DFT-LDA run on hcp iridium (space group P63/mmc, No. 194), at 20 gigapascals finished: lowest optical phonon at the zone centre (negative if imaginary) = 140.4 cm⁻¹
GGA-PBEsol run on C3Sb4 (space group R-3m, No. 166) finished: lowest optical phonon at the zone centre (negative if imaginary) = -340.5 cm⁻¹
PET-MAD-S 1.6 (machine-learned potential) run on PtCu2Al (space group P-3m1) finished: lowest optical phonon at the zone centre (negative if imaginary) = 78.20 cm⁻¹
PET-MAD-S 1.6 (machine-learned potential) run on B2 AgMg, +4.5% equibiaxial strain in (001) finished: lowest optical phonon at the zone centre (negative if imaginary) = 183.5 cm⁻¹
GGA-PBEsol run on L10 AuCu, +0.5% equibiaxial strain in (001) finished: lowest optical phonon at the zone centre (negative if imaginary) = 158.0 cm⁻¹
AM05 run on Ir3Si (space group Pm-3m, No. 221) finished: lowest optical phonon at the zone centre (negative if imaginary) = 74.04 cm⁻¹
r²SCAN run on AuInPdSn (space group P3m1, No. 156) finished: lowest optical phonon at the zone centre (negative if imaginary) = 78.26 cm⁻¹, resistivity from phonons at 300 K (in the basal plane) = 11.91 μΩ cm, resistivity from phonons at 300 K (along c) = 24.56 μΩ cm, electron-phonon coupling constant λ = 0.731, electrons' mean free path at 300 K = 7.798 nm
GGA-PBE run on MoSi6W2 (space group C2/m, No. 12) finished: lowest optical phonon at the zone centre (negative if imaginary) = 157.4 cm⁻¹
GGA-PBEsol run on zinc-blende ZnSe (space group F-43m), +2% biaxial strain in the (111) plane, other dimensions held finished: lowest optical phonon at the zone centre (negative if imaginary) = 194.4 cm⁻¹
DFT-LDA run on half-Heusler lithium zinc nitride, at 10 gigapascals finished: lowest optical phonon at the zone centre (negative if imaginary) = 400.7 cm⁻¹
GGA-PBEsol run on Al3GaN4 (space group I-42m, No. 121) finished: lowest optical phonon at the zone centre (negative if imaginary) = 256.4 cm⁻¹, mean lattice thermal conductivity at 300 K = 96.51 W/(m K), lattice thermal conductivity across the c axis at 300 K = 98.70 W/(m K), lattice thermal conductivity along the c axis at 300 K = 92.14 W/(m K), mean lattice thermal conductivity at 300 K with a single isotope of each element = 100.4 W/(m K)
PET-OMat-S (machine-learned potential) run on Ga2N4ScY (space group P4mm, No. 99) finished: lowest optical phonon at the zone centre (negative if imaginary) = -244.4 cm⁻¹
PET-OMat-S (machine-learned potential) run on InN2Sc (space group P-4m2, No. 115), using the InGaN2 cell parameters finished: lowest optical phonon at the zone centre (negative if imaginary) = 136.9 cm⁻¹
PET-OMat-S (machine-learned potential) run on Mg4SSeTe2 (space group P-42m, No. 111) finished: lowest optical phonon at the zone centre (negative if imaginary) = 56.49 cm⁻¹
GGA-PBEsol run on IrCu (space group P4/mmm) finished: lowest optical phonon at the zone centre (negative if imaginary) = 175.4 cm⁻¹, resistivity from phonons at 300 K (in the basal plane) = 13.34 μΩ cm, resistivity from phonons at 300 K (along c) = 17.26 μΩ cm, electron-phonon coupling constant λ = 0.614, electrons' mean free path at 300 K = 3.596 nm
GGA-PBEsol run on AlBP2 (space group R3m, No. 160), [0001] axis strained uniaxially by +0.8% finished: lowest optical phonon at the zone centre (negative if imaginary) = 132.1 cm⁻¹
GGA-PBE run on Br4Cs3La3Si2 (space group Cc, No. 9) finished: lowest optical phonon at the zone centre (negative if imaginary) = 21.88 cm⁻¹
MACE-MPA-0 (machine-learned potential) run on AgCu2Ni (space group P4/mmm, No. 123) finished: lowest optical phonon at the zone centre (negative if imaginary) = 116.3 cm⁻¹
GGA-PBEsol run on calcium metatantalate (CaTa2O6) (space group P-31m, No. 162) finished: lowest optical phonon at the zone centre (negative if imaginary) = 14.03 cm⁻¹, mean electronic relative permittivity = 4.332, long-wavelength refractive index (mean over directions) = 2.081, birefringence (extraordinary less ordinary index) = -0.375
MEAM (force field) run on omega-titanium, at 12 gigapascals finished: lowest optical phonon at the zone centre (negative if imaginary) = 53.70 cm⁻¹
r²SCAN run on C3Nb2Ta (space group P-3m1, No. 164) finished: lowest optical phonon at the zone centre (negative if imaginary) = 114.6 cm⁻¹
GGA-PBEsol run on Ge4Ti2WZr (space group I-4m2, No. 119) finished: lowest optical phonon at the zone centre (negative if imaginary) = 35.58 cm⁻¹
PET-OMat-S (machine-learned potential) run on Ni3Pd2 (space group Immm, No. 71) finished: lowest optical phonon at the zone centre (negative if imaginary) = 103.1 cm⁻¹
GGA-PBEsol run on anatase titania (space group I41/amd, No. 141), -1% equibiaxial strain in (001) finished: lowest optical phonon at the zone centre (negative if imaginary) = 154.7 cm⁻¹, mean lattice thermal conductivity at 300 K = 9.363 W/(m K), lattice thermal conductivity across the c axis at 300 K = 11.22 W/(m K), lattice thermal conductivity along the c axis at 300 K = 5.653 W/(m K), mean lattice thermal conductivity at 300 K with a single isotope of each element = 9.394 W/(m K) [measured: TiO2 (I41/amd): thermal conductivity 13.9 W/(m K) (film, 345 nm, in the basal plane, 295 K, beam-offset time-domain thermoreflectance), thermal conductivity 4.3 W/(m K) (film, 345 nm, along c, 295 K, time-domain thermoreflectance); TiO2 (anatase, I41/amd): thermal conductivity 5.7 W/(m K) (300 nm polycrystalline sputtered film, through-thickness, electrical conductivity below 3 S/m, pulsed light heating thermoreflectance)]